Calculated properties

Fe₅Pt₄Ni [P4/mmm, no. 123], +1.5% uniaxial strain along [001] / DFT-PBEsol / magnetization M: 1.61 μ_B/atom
Cu₂GaFeO₄ [P-6m2, no. 187] / r2SCAN+rVV10 / magnetization M: 0.62 μ_B/atom
Fe₄Pd₄Pt [I4/mmm, no. 139] / DFT-r2SCAN / magnetization M: 1.62 μ_B/atom
Nb3Fe2CoB [Fd-3m] / DFT-r2SCAN / magnetization M: 0.86 μ_B/atom
SrW₂O₇ [Cmc2₁, no. 36] / DFT-r2SCAN / magnetization M: 0.00 μ_B/atom
hocartite (Ag₂FeSnS₄) / DFT-r2SCAN / magnetization M: 0.00 μ_B/atom
VCrMnGe [F-43m, no. 216] / DFT (LDA) / magnetization M: 0.00 μ_B/atom
CsSc₃ZrS₆ [P2₁/m, no. 11] / DFT-r2SCAN / magnetization M: 0.00 μ_B/atom
FeRhIr₂ [Pmm2, no. 25] / DFT-r2SCAN / magnetization M: 0.00 μ_B/atom
MnFe₂ [C2/m, no. 12] / DFT-r2SCAN / magnetization M: 0.00 μ_B/atom
PuGaSn [P6/mmm, no. 191], 1 + 1 superlattice / DFT-PBEsol / magnetization M: 1.86 μ_B/atom
MnZn2CoSe4 [P-42m], +1.5% uniaxial strain along [001] / DFT-r2SCAN / magnetization M: 1.00 μ_B/atom
Ba₂RuN₃ [Cmce, no. 64] / DFT-r2SCAN / magnetization M: 0.12 μ_B/atom
Rb2NaUS4 [P2/m] / r2SCAN+rVV10 / magnetization M: 0.00 μ_B/atom
NbCuSi [P4/nmm, no. 129] / DFT-r2SCAN / magnetization M: 0.00 μ_B/atom
MnZn₁₂ [Im-3, no. 204], on the lattice of MnAl12 / DFT (LDA) / magnetization M: 0.20 μ_B/atom
InAl3O6 [Pna21] / DFT-r2SCAN / magnetization M: 0.00 μ_B/atom
Ba₂OsP₂ [I4/mmm, no. 139], at 4 GPa / AM05 / magnetization M: 0.04 μ_B/atom
nickel arsenic sulfide (NiAsS) [P2₁/c, no. 14] / DFT-r2SCAN / magnetization M: 0.00 μ_B/atom
plutonium monosilicide (PuSi) [Pm-3m, no. 221] / DFT-r2SCAN / magnetization M: 2.70 μ_B/atom [observed: PuSi (Pnma): saturation moment per atom = 0.165 μB (saturation magnetisation)]
Nb14FePt [P4/mmm] / DFT-r2SCAN / magnetization M: 0.06 μ_B/atom
erbium oxyselenide (Er₂O₂Se) [P-3m1, no. 164] / DFT-r2SCAN (remark: 4f moments left out) / magnetization M: 0.00 μ_B/atom
Mg₆As [P2₁/m, no. 11] / DFT-r2SCAN / magnetization M: 0.00 μ_B/atom
Ba₃Te₂ [R-3m, no. 166] / r2SCAN+rVV10 / magnetization M: 0.01 μ_B/atom
ordered Hf₀.₅Zr₁.₅O₃S [Pcca, no. 54] / DFT-r2SCAN / magnetization M: 0.00 μ_B/atom
CsAg2CeCl6 [R3], on the lattice of CsNa2CeCl6 / DFT-PBEsol / magnetization M: 0.10 μ_B/atom
Fe₂Ni₉Ga [P4/mmm, no. 123] / DFT-r2SCAN / magnetization M: 0.97 μ_B/atom
Co₆Ga₅Ge [Cmmm, no. 65], spins alternating (001) planes / OFR2 / magnetization M: 0.00 μ_B/atom
In4SnSe8 [R3m] / r2SCAN+rVV10 / magnetization M: 0.00 μ_B/atom
WMo₂Br₁₂ [P-31m, no. 162] / r2SCAN+U+rVV10 / magnetization M: 0.00 μ_B/atom
In₉B [Pmmn, no. 59] / DFT-r2SCAN / magnetization M: 0.00 μ_B/atom
LaCrB₄ [Pbam, no. 55] / DFT-r2SCAN / magnetization M: 0.00 μ_B/atom